formula, space group, system, functional, remark, result, experiment
FePSe, P21/c, -, HSE06, -, calculated band gap 1.15 eV, -
CdK6O4, P6_3mc, -, r2SCAN + SOC, -, valence spin splitting 10 meV; conduction spin splitting 0.00 meV, -
Rh3Fe2, C2/m, -, r2SCAN, -, plasma frequency 3.90 eV; rms Fermi velocity 2.84 ×10⁵ m/s; resistivity times mean free path 10.0 ×10⁻¹⁶ Ω m²; lowest plasma frequency 2.25 eV; highest plasma frequency 5.40 eV; resistivity times mean free path along best axis 5.71 ×10⁻¹⁶ Ω m², -
MoAs2Te2, R-3m, -, r2SCAN+rVV10, -, density 6.48 g/cm³; energy above competing phases 10 meV/atom; cohesive energy 3.58 eV/atom, -
Na4TeO5, P-1, -, r2SCAN, -, bulk modulus 66 GPa, -
ErB3H12, Fm-3c, -, r2SCAN, 4f levels left out, energy above hull 0.0 meV/atom; density 2.19 g/cm³, -
ordered ZnTe0.2Se0.8, R3m, -, HSE06 + SOC, -, "undoped conductivity over relaxation time (a, 600 K) 3.7e-05 ×10¹⁸ per Ω m s; undoped conductivity over relaxation time (a, 900 K) 0.0027 ×10¹⁸ per Ω m s; undoped conductivity over relaxation time (c, 600 K) 2.4e-05 ×10¹⁸ per Ω m s; undoped conductivity over relaxation time (c, 900 K) 0.0017 ×10¹⁸ per Ω m s", -
Mg6PtAg5, Cmmm, -, r2SCAN, -, mean Bader charge (Mg) 1.57 e; mean Bader charge (Pt) -2.53 e; mean Bader charge (Ag) -1.38 e, -
2H-MoSeS, P6_3mc, hydrogen interstitial, r2SCAN+rVV10 with HSE06 band edges, -, zero phonon line (hole capture at charge 0) 0.95 eV; relaxation energy (hole capture at charge 0) 0.11 eV; mean phonon energy (hole capture at charge 0) 32 meV; lower bound on the Huang Rhys factor (hole capture at charge 0) 3.6; classical barrier to nonradiative capture (hole capture at charge 0) 1.53 eV; emission peak if radiative (hole capture at charge 0) 0.84 eV, -
Ta3S5, P1, mobile holes (h⁺), HSE06 + SOC, -, Seebeck coefficient at 900 K (doping 1e+18 per cm³) 29 μV/K; Seebeck coefficient at 900 K (doping 1e+19 per cm³) 33 μV/K; Seebeck coefficient at 900 K (doping 1e+20 per cm³) 65 μV/K; Seebeck coefficient at 900 K (doping 1e+21 per cm³) 72 μV/K, -
C4H4Br2O2, Pbca, -, r2SCAN+rVV10, -, "electrons per atom (filled shells, C 2p) 2.4; band centre from the valence band top (filled shells, C 2p) -5.57 eV; electrons per atom (filled shells, H 1s) 0.6; band centre from the valence band top (filled shells, H 1s) -5.68 eV; electrons per atom (filled shells, O 2p) 4.5; band centre from the valence band top (filled shells, O 2p) -3.93 eV", -
Zr3Ge, I-4, -, r2SCAN, -, "electrons per atom (filled shells, Zr 4d) 3.1; band centre from the Fermi level (filled shells, Zr 4d) -1.35 eV; electrons per atom (filled shells, Ge 4s) 1.3; band centre from the Fermi level (filled shells, Ge 4s) -8.83 eV; electrons per atom (filled shells, Ge 4p) 3.1; band centre from the Fermi level (filled shells, Ge 4p) -2.71 eV", -
B2O3-I, -, -, r2SCAN, -, volume 9.1 Å³/atom, volume 9.05 Å³/atom (diffraction)
Pa4K3O12, Im-3m, -, r2SCAN, -, energy of formation -3.30 eV/atom, -
Sc6GeSe2S3, C2/m, -, r2SCAN, -, field gradient Vzz (Ge) -0.86 ×10²¹ V/m²; field gradient's asymmetry (Ge) 0.62; quadrupole coupling size (Ge) 4.08 MHz; highest NQR line (Ge) 0.659 MHz; field gradient Vzz (Se) 1.56 ×10²¹ V/m²; field gradient's asymmetry (Se) 0.09, -
AlSrON, Pca2_1, -, r2SCAN, -, electronic permittivity 3.86; ionic permittivity 8.93; refractive index 1.96; birefringence 0.048; reflectance below the gap 0.106; electronic polarisability 6.63 Å³ per formula unit, -
YCuS2, Pnma, "Y vacancy, in the growth that favours it most", r2SCAN with HSE06 band edges, -, formation energy with Fermi level in mid gap 1.21 eV, -
Ta2ScRb3O8, P-3m1, -, r2SCAN, -, calculated least direct gap 4.83 eV; calculated band gap with spin-orbit coupling 4.67 eV, -
Cr2GeC MAX phase, -, -, optB86b-vdW, -, spin moment of Cr 0.67 μB, -
NiMnCo5Fe7, P4mm, -, PBEsol, doubtful, energy of formation 0.02 eV/atom, -
ordered CuSn0.125Ge0.875ON, Cm, pH: 7, "a Pourbaix diagram (r2SCAN, with tabulated energies of ions and oxides)", -, "driving force to decompose in water at pH 7 and 1.23 V 1.34 eV per atom; share of its atoms other than O and H that dissolve or leave as gas at pH 7 and 1.23 V 62 %; volume of the solids with oxygen that it turns into at pH 7 and 1.23 V, over its own 0.5", -
AlAg2BS4, I-4, "hydrogen interstitial, in the growth that favours it most", r2SCAN with HSE06 band edges, -, formation energy with Fermi level at valence band top (charge +1) 0.39 eV; formation energy with Fermi level at valence band top (charge 0) 2.48 eV; formation energy with Fermi level at valence band top (charge -1) 3.29 eV, -
Al2Ni, Immm, -, vdW-DF-cx, -, density of states within about 0.2 eV of the Fermi level 0.272 states/eV per atom; mean Fermi velocity 7.542 10⁵ m/s, -
NaCrP2O7, P21/c, -, HSE06, -, sizes of the largest moments within atomic spheres (Cr) 2.43 μB, -